Calculated properties

1. ZnCd3Te3Se in #160: r2SCAN+D3(BJ) E_f -0.56 eV per atom
2. zinc-blende BAs, B-site Ni (Ni_B), on 1 of 27 sublattice sites: CAM-B3LYP (remark: doubtful) theoretical maximum bandgap in the neighbourhood of the Fermi energy 0.716 eV, total magnetic moment per cell 0.500 Bohr magnetons, largest atomic spin magnetic moment 0.377 Bohr magnetons; vs experimental value: undoped BAs (cubic (zinc blende), F-43m): band gap = 1.82 eV (single crystal, 300 K, UV-visible absorption)
3. CuAuGa2Al2 in #99, compare: mixture: RPBE volume calculated with the RPBE functional 18.22 Å³ per atom, RPBE formation energy -0.220 eV per atom
4. Y2ScZn2 in P4/mbm: r2SCAN atomic volume 23.8 Å³ per atom
5. hexagonal perovskite Ba5Nb4O15, spin-unpolarized: r2SCAN mass per unit volume 6.24 g/cm3, crystal binding energy relative to isolated atoms 6.48 eV per atom
6. Sn2TiTe6 in #12: r2SCAN+rVV10 lowest zone-center optical phonon frequency (negative if imaginary) 27.02 cm-1
7. Na2Ga2GeSe6 in #43: r2SCAN+rVV10 Ga 4s PDOS per atom integrated over occupied states 1.0, mean energy of the filled gallium 4s states measured from the valence band edge -6.74 eV, Ga 4p PDOS per atom integrated over occupied states 1.8, Ge 4s PDOS per atom integrated over occupied states 1.3, mean energy of the filled germanium 4s states measured from the valence band edge -9.30 eV, Ge 4p PDOS per atom integrated over occupied states 2.2
8. Mg3Cu4P4 in #71: r2SCAN reflectivity (450 nm) 45 %, reflectivity (550 nm) 43 %, reflectivity (633 nm) 37 %, reflectivity (650 nm) 36 %